Calculations on Cs2GeI4 (I4/mmm) with PBEsol (remark: without LO-TO splitting) yield a highest Γ-point phonon frequency of 91 cm-1.
With PBEsol, we obtain for MgCd2S3 (P-3m1) (+3% (0001) biaxial strain) (remark: without LO-TO splitting) a highest Γ-point phonon frequency of 295 cm-1.
Calculations on MnFe2B4 (Immm) with PBEsol (remark: without LO-TO splitting) yield a highest Γ-point phonon frequency of 928 cm-1.
Calculations on Mo2AlCo5 (Amm2) with SevenNet-l3i5 (machine-learned potential) (remark: without LO-TO splitting) yield a highest Γ-point phonon frequency of 326 cm-1.
With PBEsol, we obtain for chalcopyrite cadmium germanium arsenide (I-42d) (under +3.6% shear between [001] and [110]) (remark: without LO-TO splitting) a highest Γ-point phonon frequency of 263 cm-1. As measured, CdGeAs2 (I-42d) has a highest zone-centre phonon of 274 cm⁻¹ (at room temperature, by Raman scattering, on a slice of an ingot).
With HSE03, we obtain for B2 PtAl (Pm-3m) (remark: without LO-TO splitting) a highest Γ-point phonon frequency of 216 cm-1.
With MACE-MPA-0 (machine-learned potential), we obtain for D022 TaPt3 (I4/mmm) (remark: without LO-TO splitting) a highest Γ-point phonon frequency of 140 cm-1.
With PET-OMAD-S+D3(BJ) (machine-learned potential), we obtain for HgZn3S3Te (P3m1) (remark: without LO-TO splitting) a highest Γ-point phonon frequency of 337 cm-1.
Calculations on BiSbTe5 (Cm) (-2% uniaxial strain along [010]) with r2SCAN+D3(BJ) (remark: without LO-TO splitting) yield a highest Γ-point phonon frequency of 181 cm-1.
With r2SCAN, we obtain for TiPdSn (F-43m) (same cell size and shape as HfPdSn) (remark: without LO-TO splitting) a highest Γ-point phonon frequency of 187 cm-1.
Calculations on SrIrCuZn (R3m) (-0.5% uniaxial strain along [1-100]) with HSE06 (remark: without LO-TO splitting) yield a highest Γ-point phonon frequency of 233 cm-1.
With r2SCAN, we obtain for BaNb2O3(PO4)2 (R-3m) (remark: has imaginary modes; without LO-TO splitting) a highest Γ-point phonon frequency of 1192 cm-1.
With HSE06, we obtain for Sc2HfN3 (P-3m1) (remark: without LO-TO splitting) a highest Γ-point phonon frequency of 576 cm-1.
With WC, we obtain for chalcopyrite AgTlSe2 (I-42d) (remark: without LO-TO splitting) a highest Γ-point phonon frequency of 182 cm-1.
With PBEsol, we obtain for Au3InSnBi (R3) (remark: without LO-TO splitting) a highest Γ-point phonon frequency of 153 cm-1.
Calculations on AgCu(SO4)2 (C2/m) with r2SCAN (remark: without LO-TO splitting) yield a highest Γ-point phonon frequency of 1153 cm-1. Measurements on AgCu(SO4)2 (P21/c) find a highest zone-centre phonon of 1196 cm⁻¹ (powder, Raman).
Calculations on ordered CoGa0.75Al0.25 (P4/mmm) with r2SCAN (remark: without LO-TO splitting) yield a highest Γ-point phonon frequency of 378 cm-1.
With r2SCAN, we obtain for CaBi2O4 (Imma) (remark: has imaginary modes; without LO-TO splitting) a highest Γ-point phonon frequency of 529 cm-1.
Calculations on Ba(O2)F3 (P-1) with r2SCAN+rVV10 (remark: without LO-TO splitting) yield a highest Γ-point phonon frequency of 1660 cm-1.
With r2SCAN+rVV10, we obtain for NaLiPb2Br6 (R3) (remark: without LO-TO splitting) a highest Γ-point phonon frequency of 212 cm-1.
With B3LYP, we obtain for ordered Si0.5Ge0.5 (P3m1) (under an applied pressure of 3 GPa) (remark: without LO-TO splitting) a highest Γ-point phonon frequency of 424 cm-1. In experiments on Si0.5Ge0.5 (diamond-type random alloy, Fd-3m), the highest zone-centre phonon is 490 cm⁻¹ (film, 300 K, Raman scattering).
With SOGGA, we obtain for Ba2NiAgN (P4/mmm) (remark: without LO-TO splitting) a highest Γ-point phonon frequency of 797 cm-1.
With MACE-MPA-0 (machine-learned potential), we obtain for ScZn5 (P6/mmm) (remark: without LO-TO splitting) a highest Γ-point phonon frequency of 266 cm-1.
With HSE06, we obtain for α-niobium dioxide (-1% (001) biaxial strain) (remark: without LO-TO splitting) a highest Γ-point phonon frequency of 844 cm-1.
With r2SCAN, we obtain for Fr2RbH3 (I4/mmm) (-3% (100) biaxial strain) (remark: without LO-TO splitting) a highest Γ-point phonon frequency of 694 cm-1.
With r2SCAN, we obtain for GaSnSb (P-3m1) (remark: without LO-TO splitting) a highest Γ-point phonon frequency of 244 cm-1.
With r2SCAN+rVV10, we obtain for Ba3CaSe4 (Cmmm) (remark: without LO-TO splitting) a highest Γ-point phonon frequency of 174 cm-1.
With r2SCAN+rVV10, we obtain for BeFeF4 (Cmcm) (remark: without LO-TO splitting) a highest Γ-point phonon frequency of 886 cm-1.
Calculations on Sn3GeSi10 (R3m) with PET-MAD-S 1.6 (machine-learned potential) (remark: without LO-TO splitting) yield a highest Γ-point phonon frequency of 493 cm-1.
With r2SCAN, we obtain for Zr6Co16Ge7 (Fm-3m) (remark: without LO-TO splitting) a highest Γ-point phonon frequency of 343 cm-1.
With r2SCAN, we obtain for Ag5BiF8 (I-4m2) (remark: has imaginary modes; without LO-TO splitting) a highest Γ-point phonon frequency of 404 cm-1.
With r2SCAN+rVV10, we obtain for ordered Sr3As1.5P0.5 (P21/c) (remark: has imaginary modes; without LO-TO splitting) a highest Γ-point phonon frequency of 269 cm-1.